{"compound": "Sr2Cu2PuS5", "space_group": "No. 12", "method": "r2SCAN", "energy above the convex hull [meV/atom]": 0.0, "atomisation energy per atom [eV/atom]": 4.60, "volumetric mass density [g/cm³]": 5.41, "spin-orbit-corrected formation energy per atom [eV/atom]": -1.667}
{"compound": "BPH4", "space_group": "No. 19", "method": "HSE06", "calculated E_g^dir [eV]": 6.38}
{"compound": "TiTaCu2Si4", "space_group": "No. 99", "method": "r2SCAN", "imaginary part of the dielectric constant due to interband transitions at 3 eV": 20, "imaginary part of the dielectric constant due to interband transitions at 5 eV": 14}
{"compound": "Ge6S3Se2Te", "space_group": "No. 12", "method": "SCAN", "remark": "doubtful: it includes the strain energy of another functional's geometry", "formation energy per atom [eV/atom]": -0.15}
{"compound": "C15 CaNi2(110)", "system": "terminated by half a plane of Ni over CaNi", "method": "r2SCAN", "Δz of surface Ni (positive away from the slab center) [Å]": -0.29}
{"compound": "Zr3Ru", "space_group": "No. 123", "method": "r2SCAN", "total magnetic moment per atom [μB per atom]": 0.00}
{"compound": "gamma-Zn3(PO4)2", "system": "holes", "method": "HSE06 + SOC", "maximum power factor per unit relaxation time (PF/τ) at 300 K [×10¹⁰ W/(m K² s)]": 7.4, "maximum power factor per unit relaxation time (PF/τ) at 600 K [×10¹⁰ W/(m K² s)]": 12, "maximum power factor per unit relaxation time (PF/τ) at 900 K [×10¹⁰ W/(m K² s)]": 13}
{"compound": "Ca4IrSn", "space_group": "No. 15", "method": "r2SCAN", "mean imaginary part of the interband dielectric function from 800 to 2500 nm": 21}
{"compound": "Sc3Co2Pt", "space_group": "No. 123", "method": "r²SCAN + SOC", "cobalt orbital moment m_orb for S ∥ c [Bohr magnetons]": 0.040, "platinum orbital moment m_orb for S ∥ c [Bohr magnetons]": 0.001, "orbital moment μ_L of Co for spins parallel to the a axis [Bohr magnetons]": 0.043, "orbital moment μ_L of Pt for spins parallel to the a axis [Bohr magnetons]": 0.021}
{"compound": "Cs3Cu2MnBr8", "space_group": "P-3m1", "method": "HSE06", "highest Mn on-site moment magnitude within atom-centered spheres [Bohr magnetons]": 4.46, "highest Cu on-site moment magnitude within atom-centered spheres [Bohr magnetons]": 0.21}
{"compound": "PbHf15O32", "space_group": "No. 229", "method": "r2SCAN", "volumetric mass density [g/cm³]": 10.91, "E_hull (compound itself excluded from the hull) [meV/atom]": 91}
{"compound": "ordered Mg0.25Hg0.75Se", "space_group": "No. 215", "method": "HSE06", "calculated lowest direct band-gap energy E_dir [eV]": 0.748}
{"compound": "jadeite (NaAlSi2O6)", "system": "T = 600 K", "method": "r2SCAN", "frequency at 50% cumulative lattice thermal conductivity for 100 nm grains [cm^-1]": 126, "frequency at 90% cumulative lattice thermal conductivity for 100 nm grains [cm^-1]": 531}
{"compound": "LiGeSbTe3", "space_group": "No. 156", "method": "r2SCAN", "formation energy per atom [eV/atom]": -0.33}
{"compound": "BaSnTeO6", "space_group": "No. 163", "system": "T = 300 K", "method": "r2SCAN", "median phonon MFP for thermal transport [nm]": 30, "median heat-carrier speed [km s⁻¹]": 2.5, "median τ_ph (heat carriers) [ps]": 12}
{"compound": "URhSi2", "space_group": "Pnma", "method": "r2SCAN", "cell volume per atom [Å^3/atom]": 17.4}
{"compound": "a-P0.08Se0.92", "method": "r2SCAN", "remark": "a learned potential made the glass", "total dielectric constant (electronic + ionic)": 8.884}
{"compound": "Ba3Sr3Sb2As4", "space_group": "No. 189", "method": "r²SCAN + SOC", "valence-band spin splitting Δ_v [meV]": 0.00, "spin-orbit-induced spin splitting in the conduction band [meV]": 0.00}
{"compound": "Ba3Pt2Sb3", "space_group": "No. 63", "method": "r²SCAN+rVV10", "G-modulus [GPa]": 25.2, "Young modulus [GPa]": 64.8, "Poisson ratio (ν)": 0.29, "volumetric mass density [g/cm³]": 7.77, "bulk modulus (K) [GPa]": 49.9, "universal elastic anisotropy (A_U)": 0.36}
{"compound": "Pd2Pt7GaSb2", "space_group": "Cmmm", "method": "r2SCAN", "bulk resistivity times mean free path along the axis where the product is largest [×10⁻¹⁶ Ω m²]": 24.1}
{"compound": "Ba2SrAs2", "space_group": "P21/c", "method": "r²SCAN+rVV10", "hole eff. mass (11° from ab-plane normal) [m0]": 1.1, "hole effective mass along [010] [m0]": 1.6, "hole effective mass at 11° from the a axis [m0]": 6.1}
{"compound": "amorphous Si53Ba31B16 oxynitride with 38% N", "method": "r²SCAN+rVV10", "remark": "a learned potential made the glass", "harmonic specific heat at 100 K [J/g·K]": 0.203, "harmonic specific heat at 150 K [J/g·K]": 0.288, "harmonic specific heat at 200 K [J/g·K]": 0.360, "harmonic specific heat at 250 K [J/g·K]": 0.419, "harmonic specific heat at 300 K [J/g·K]": 0.469, "harmonic specific heat at 400 K [J/g·K]": 0.543}
{"compound": "tetragonal ZnSnAs2 (101)/tetragonal CuInSe2 (101) heterostructure, fit 2", "method": "HSE06", "remark": "this method missed its lab check", "valence band offset ΔE_v (positive if lower in CuInSe2) [eV]": 0.05, "conduction band offset ΔE_c (positive if lower in CuInSe2) [eV]": -0.02}
{"compound": "Cd3SiO5", "space_group": "No. 129", "method": "r2SCAN", "energy above the convex hull [meV/atom]": 1, "atomisation energy per atom [eV/atom]": 4.34, "volumetric mass density [g/cm³]": 6.35}
{"compound": "monoclinic Ba2BiTaO6", "method": "r²SCANh", "calculated E_g^dir [eV]": 3.54, "volumetric mass density [g/cm³]": 8.06, "lab value": "Ba2BiTaO6 (R-3): band gap = 3.2 eV (film, 40 nm, optical absorption)"}
{"compound": "wilhelmkleinite (ZnFe2(AsO4)2(OH)2)", "method": "r²SCAN+U", "logarithmic derivative of the magnetic moment with respect to volume": 0.06, "bulk modulus (K) [GPa]": 97.6}
{"compound": "YPd2Ge2", "space_group": "No. 129", "method": "r2SCAN", "elastic stiffness constant C13 [GPa]": 117, "elastic stiffness constant C33 [GPa]": 161, "elastic stiffness constant C66 [GPa]": 27.5}
{"compound": "CaGeF4", "space_group": "No. 38", "method": "r2SCAN", "energy above the convex hull [meV/atom]": 149, "atomisation energy per atom [eV/atom]": 4.69, "volumetric mass density [g/cm³]": 3.71}
{"compound": "Pd6Au5Ge", "space_group": "No. 71", "method": "r2SCAN", "real part of the dielectric function at 633 nm": -8.4, "imaginary permittivity ε″ at 633 nm": 18}
{"compound": "Tl3Bi2CrSe6", "space_group": "No. 12", "method": "r²SCAN+rVV10", "on-site magnetic moment m_Cr [Bohr magnetons]": 2.96}
{"compound": "CoAl2Si2", "space_group": "No. 12", "method": "r2SCAN", "single-axis rms displacement u_rms (Co, 0 K) [Å]": 0.038, "single-axis rms displacement u_rms (Al, 0 K) [Å]": 0.053, "single-axis rms displacement u_rms (Si, 0 K) [Å]": 0.049}
{"compound": "Y3Al5O12", "space_group": "No. 230", "system": "interstitial Pd (Pd_i) diffusion, garnet, q = 0", "method": "r2SCAN", "E_m (3D) [eV]": 0.36}